CaIrO3 (R-3) by DFT (r2SCAN) => magnetic moment per atom 0.00 μB per atom [experiment: CaIrO3 (Cmcm): saturation moment per atom = 0.008 μB (polycrystal, 5 K, SQUID magnetometry)]
Ba₂GaIn₄Zn₃ (P4̄m2, no. 115) by DFT (r2SCAN) => hyperbolic bandwidth 0.00 eV, mean interband ε″ (800–2500 nm) 24
Au₂Ge₄TiZr (P4mm, no. 99) by DFT (r2SCAN) => N(E_F) including spin-orbit coupling 0.41 per eV per atom
Ag₉C₃Ti₄ (R3̄m, no. 166) by DFT (r2SCAN) => formation enthalpy -0.38 eV/atom
Ru₄TaTi₃ (I4/mmm, no. 139) by DFT (r2SCAN) => ε″ (interband, 0.5 eV) 39, ε″ (interband, 0.75 eV) 33, ε″ (interband, 1 eV) 22, ε″ (interband, 1.25 eV) 18, ε″ (interband, 1.5 eV) 19, ε″ (interband, 2 eV) 31
HgGaCl4 (P-1), -2.4% uniaxial strain along [100] by HSE06+D3 => volume 28.9 Å3/atom
ordered PbS₀.₅Se₀.₅ (C2/m, no. 12), -1% (001) biaxial strain by DFT (r2SCAN) => lowest optical phonon frequency at Γ (imaginary shown as negative) 20.03 1/cm
As₂CdCu₂Sr (P3̄m1, no. 164) by PBEsol+SOC => mean density of states in a window of roughly ±0.2 eV centred on E_F 0.135 states/eV per atom
Nb₅Ta₂Ti₂ (P1̄, no. 2) by DFT (r2SCAN) (remark: metallic, and in good metals electrons carry most of the heat) => B/G ratio 4.27, speed of longitudinal sound waves 4.74 km/s, speed of sound (transverse waves) 2.00 km/s, Debye sound velocity v_D 2.26 km/s, Θ_D 258 K, κ_L,min 0.71 W/m-K
BaZnP2O7 (P-1), neutral P vacancy, site 2i at 0.29 0.69 0.9, P-rich by DFT (r2SCAN) => formation energy before relaxation 16.07 eV, ΔM_net 1 Bohr magnetons
Sc5Pd4Si6 (Immm) by DFT (r2SCAN) => product of resistivity and electron mean free path along the least favourable axis 61.2 ×10⁻¹⁶ Ω m²
InNbO3 (R-3) by DFT (r2SCAN) => computed ∂E_g/∂(ln V) 6.42 eV, computed volume deformation potential of the minimum direct band gap 6.07 eV
Cl₆LiPu₂ (P2₁/c, no. 14) by r²SCAN+rVV10 => magnetic moment at the Pu site 5.13 Bohr magnetons
non-crystalline silicon tantalum oxide (Si₀.₈₇Ta₀.₁₃O₂.₀₆₅) by hybrid DFT (HSE06) (remark: a learned potential made the glass) => computed E_gap (incl. tail states) 5.973 eV
2H-AgCoO2 (P63/mmc) by r²SCAN+U + SOC => thermopower S (undoped, T = 900 K) -635 μV/K
IrNb₄Ti₅ (P4/mmm, no. 123) by DFT (PBEsol) => mean density of states in a window of roughly ±0.2 eV centred on E_F 1.489 states/eV per atom
AsBa₄Br₂P (P2/m, no. 10) by r²SCAN+rVV10 => formation enthalpy -1.87 eV/atom
AlBa₂Ge₃Zn₄ (P4̄m2, no. 115) by DFT (r2SCAN) => Fermi-level DOS projected onto Ba 5d orbitals (per eV per Ba atom) 0.26, Fermi-level DOS projected onto Zn 3d orbitals (per eV per Zn atom) 0.011, Fermi-level DOS projected onto Al 3p orbitals (per eV per Al atom) 0.41, Fermi-level DOS projected onto Ge 4s orbitals (per eV per Ge atom) 0.027, Fermi-level DOS projected onto Ge 4p orbitals (per eV per Ge atom) 0.30
GeK₂MgSe₄ (I4̄2m, no. 121) by hybrid DFT (HSE06) => computed minimum direct energy gap 2.97 eV, computed band gap including spin-orbit coupling 2.80 eV
W2MoTe2Se4 (P3m1) by r²SCAN+rVV10 => hole effective mass m_h* in the (001) plane 0.59 m_e
C₁₀H₉ClN₂O (P1̄, no. 2) by rVV10 (remark: doubtful: the cell isn't fully relaxed) => volume 9.7 Å3/atom [experiment: volume = 10.47 Å³/atom (294 K, diffraction)]
SSc₆Se₃Si₂ (C2/m, no. 12) by DFT (r2SCAN) => average Bader charge of Sc 1.62 e, average Bader charge of Si -1.93 e, average Bader charge of Se -1.43 e, average Bader charge of S -1.56 e
CuGa₂Ta (P4/mmm, no. 123) by DFT (r2SCAN) => G-modulus 85 GPa, Young's modulus (Y) 217 GPa
NiAu3In2 (P-3m1) by HISS => lowest optical phonon frequency at Γ (imaginary shown as negative) 25.66 1/cm
hexagonal NiSe, calculated at 300 K by DFT (r2SCAN) => phonon thermal conductivity in the a direction inside one 100 nm grain 4.7 W/m-K, κ_L along b in a single 100 nm grain 4.7 W/m-K, κ_L ∥ c (within one 100 nm grain) 4.5 W/m-K
Y4ScP5 (I4/m), neutral Li interstitial, 30-atom cell, from the pure elements by PET-OMat-S (machine-learned potential) => defect formation energy 0.39 eV
C14 Be₂W(101̄0) slab, terminated by a half layer of Be over 2 Be and W₂Be by DFT (r2SCAN) => tensile surface stress τ averaged over in-plane directions 2.4 N/m
Ba3Ta6Si4O26 (P-62m) by DFT (r2SCAN) => optical permittivity ε_opt 3.83, ionic permittivity 51.6, refractive index (RI) 1.96, birefringence Δn 0.138, below-gap reflectance 0.105, α_e 63.3 Å³ per formula unit
BaIn₂Pd₄Sr (P6̄m2, no. 187) by DFT (r2SCAN) => compression modulus 50 GPa
InSnBi (R3m) by r²SCAN+rVV10 => volume 30.8 Å3/atom
antifluorite Na₂Se, O_Se by r²SCAN+rVV10 with HSE06 band edges => unpaired electron number in the q = +1 state 1, unpaired electron number in the q = 0 state 0.00
La in Ag by DFT (r2SCAN) => concentration derivative of the stacking fault energy -1.816 mJ/m² per at.%, solute-free stacking fault energy 18.212 mJ/m², volume increase per atom of solute in solid solution 19.219 Å3